DFT results

NaCrO(PO4) (No. 15) was studied in HSE06, where its calculated Eg equals 1.36 eV. Within HSE06, CsNaLaF5 (No. 15) is found to have a calculated Eg of 8.03 eV. C14H10MnN6Ni (C2/m) was studied in HSE06, where its calculated Eg equals 3.49 eV. Cs3Re2OF10 (I4/mmm) was studied in HSE06, where its calculated Eg equals 1.80 eV. Within RS-DDH, AlBAs2 (No. 115) (biaxial ε∥ = +0.75%, (001) plane) is found to have a calculated Eg of 1.16 eV. Sr3MoO6 (No. 1) was studied in HSE06, where its calculated Eg equals 3.66 eV. Within HSE06, Ga3AlP4 (Amm2) is found to have a calculated Eg of 2.25 eV. PdNbO4 (No. 44) was studied in r2SCAN, where its calculated Eg equals 0.00 eV. Within HSE06, a random alloy of CdTe0.629S0.371 (F-43m) is found to have a calculated Eg of 1.52 eV. PdRhSe3(10-10) surface (No. 148) (slab thickness = 7.3 Å) was studied in HSE06, where its calculated Eg equals 0.00 eV. Within HSE06, C10H5FN2 (P-1) is found to have a calculated Eg of 3.08 eV. AlIn4GaSe6 (Cm) was studied in HSE06+D3, where its calculated Eg equals 1.56 eV. GaSe2 (P-1) was studied in GW (G0W0 from r2SCAN), where its calculated Eg equals 1.77 eV. Within SCAN, ScRhZn4 (F-43m) is found to have a calculated Eg of 0.48 eV. ordered Hg0.2Cd0.8Te (No. 160) was studied in HSE06, where its calculated Eg equals 1.03 eV. In the lab, Hg0.2Cd0.8Te (alloy, F-43m) shows a band gap of 1.05 eV (300 K, optical transmission). Within HSE06, Pt7Ag (Fm-3m) (on the lattice of Pt7Ni) is found to have a calculated Eg of 0.00 eV. C16H16N2O2S (No. 2) was studied in r2SCAN+rVV10, where its calculated Eg equals 2.47 eV. Within r2SCAN, ZrFe4Ni (No. 216) is found to have a calculated Eg of 0.00 eV. Within HSE06, CaLa2VO6 (P21/c) is found to have a calculated Eg of 2.70 eV. Tl5AmS4 (No. 12) was studied in r2SCAN+rVV10, where its calculated Eg equals 0.00 eV. Cs2CaH4 (No. 139) was studied in r2SCAN, where its calculated Eg equals 3.45 eV. Within HSE06, KAgZn3O4 (No. 8) is found to have a calculated Eg of 1.74 eV. CaAu2Al (No. 194) was studied in HSE06, where its calculated Eg equals 0.00 eV. Within HSE06, Ga2GeO4F2 (Pnma) is found to have a calculated Eg of 5.08 eV. Ca2MgZn2 (No. 65) was studied in r2SCAN, where its calculated Eg equals 0.00 eV. Tl4CeTe4 (No. 12) was studied in HSE06, where its calculated Eg equals 0.86 eV. Ti2NiAl3 (No. 166) was studied in MS-B86bl, where its calculated Eg equals 0.00 eV. Within optB88-vdW, TiNb2Ga4(101) surface (No. 139) (slab thickness = 12.6 Å) is found to have a calculated Eg of 0.00 eV. Within LDA, demicheleite-(Br) (BiSBr) (Pnma) (+1.2% biaxial strain in the (010) plane) is found to have a calculated Eg of 1.83 eV. In experiments on unstrained BiSBr (SbSI type, Pnma), the band gap is 1.88 eV. Within PBEsol, BaCe4Y4 (No. 139) is found to have a calculated Eg of 0.00 eV. Within HSE06, Rb2MnSnS4 (No. 82) is found to have a calculated Eg of 2.83 eV. Within HSE06, ordered Ge0.075Si0.925C (No. 8) is found to have a calculated Eg of 2.92 eV.